First-principles data

Crystal; Symmetry; Case; Functional; Result; lab value
B2 RuTi; -; pressure: 1.5 GPa; GGA-PBEsol; volume per atom 14.0 Å³ per atom; RuTi (Pm-3m) at ambient pressure: volume 14.47 Å³/atom (diffraction)
NbPt2Si3; Pmc21; -; LDA; "unit-cell parameter a 3.547 angstrom; unit cell dimension b 9.244 angstrom; c 5.458 angstrom"; -
Heusler SnNi2Li; -; -; LDA; "N(E) within ~0.2 eV of EF 0.565 states/eV per atom; mean Fermi velocity ⟨vF⟩ 5.700 10⁵ m/s"; -
Au4Pt15Hf5; P-62m, #189; -; a learned potential, on a structure that the potential relaxed and DFT didn't; "volume after relaxation with a machine-learning interatomic potential instead of DFT 15.99 Å³ per atom; energy of formation ΔEf from a machine-learned interatomic potential at the geometry optimized with that potential rather than DFT -0.831 eV atom⁻¹; energy relative to competing phases from a machine-learning potential, on a geometry optimized with the potential but not with DFT 85 meV atom⁻¹"; -
AgCd; Pm-3m; at 1.5 GPa; WC; volume per atom 17.8 Å³ per atom; AgCd (Pm-3m) at ambient pressure: volume 18.46 Å³/atom (diffraction)
CrRe2Ir2; P63/mmc; -; r²SCAN; magnetic moment 0.00 μB per atom; -
Ti3Na5O8; F222, #22; -; r²SCAN; "mass per unit volume 3.74 g/cm^3; ΔE vs. competing phases 38 meV atom⁻¹; cohesion energy 5.27 eV atom⁻¹"; -
Tl3B3S10; P-1, #2; -; DD-r2SCANH with spin-orbit coupling; energy by which the lowest direct gap exceeds the band gap with the DD-r2SCANH functional 0.08 eV; -
YCsSe4; P4/nbm, #125; -; HSE06; calculated VBM–CBM gap 1.26 eV; -
PtSnS2Se2; Pm, #6; ultrathin sheet, 3-layer-thick film; PBE+D3(BJ); cleavage energy Ecl 0.49 J/m^2; -
NbSiP; P4/nmm; -; phonons alone in r2SCAN, at 300 K; r2SCAN electron mean free path at room temperature 8.5 nm; -
BiSbSeTe2; C2/m; sheet, 2 layers; PBE+D3(BJ); cleavage energy Ecl 0.44 J/m^2; -